| formula | space group | system | functional | result | measured |
|---|---|---|---|---|---|
| monoclinic Li<sub>3</sub>SbO<sub>4</sub> | No. 15 | - | r2SCAN meta-GGA | volume 9.5 Å³/atom | Li3SbO4 (P2/c): volume = 9.49 Å³/atom (293 K, diffraction) |
| orthorhombic Mg<sub>2</sub>SnS<sub>3</sub> | No. 71 | - | r2SCAN meta-GGA | static permittivity 69.1 | - |
| hexagonal AuLi | No. 194 | - | DFT (PBEsol) | density 9.377 g/cm³; mean distance to the nearest neighbour 2.644 Å; lattice constant a 3.953 Å; lattice constant c 5.338 Å; mean distance from the Li site to its 6 nearest neighbours 2.644 Å | - |
| rhombohedral Y<sub>2</sub>C | No. 166 | -1% equibiaxial strain in (0001) | DFT (PBEsol) | lattice constant a 3.526 Å; lattice constant c 18.35 Å; density 4.787 g/cm³; mean distance to the nearest neighbour 2.439 Å; shortest distance from Y to its first shell of neighbours 2.439 Å; longest distance from Y to its first shell of neighbours 2.439 Å | unstrained Y2C (anti-CdCl2 type, R-3m): a = 3.617, c = 17.96 Å |
| hexagonal TiOF<sub>2</sub> | No. 187 | - | r²SCAN+U | volume 15.2 Å³/atom | - |
| PdAl | P213 | - | DFT (PBE) | calculated band gap 0.00 eV | - |
| PbCl2-type BaI<sub>2</sub> | - | - | DFT (PBEsol) | calculated band gap 3.14 eV | - |
| c-BN | - | +2.4% [110] uniaxial strain, lateral dimensions fixed | non-SCC DFTB (tight binding) | calculated band gap 8.32 eV | unstrained BN (zinc blende, F-43m): band gap = 6.1 eV (indirect) |
| trigonal Tl<sub>3</sub>BiO<sub>3</sub> | No. 157 | - | rev-vdW-DF2 | net moment 0.00 μB/atom | - |
| A-site-ordered perovskite NaCu<sub>3</sub>V<sub>4</sub>O<sub>12</sub> | - | - | r2SCAN meta-GGA | net moment 0.00 μB/atom | - |
| tetragonal Rh<sub>3</sub>AgZn<sub>4</sub> | No. 123 | - | r2SCAN meta-GGA | bulk modulus 170 GPa | - |
| hexagonal ZrNi<sub>3</sub>B<sub>2</sub> | No. 191 | - | r2SCAN meta-GGA | density 7.63 g/cm³; cohesive energy 5.81 eV/atom; states at Fermi level 0.659 per eV per atom | - |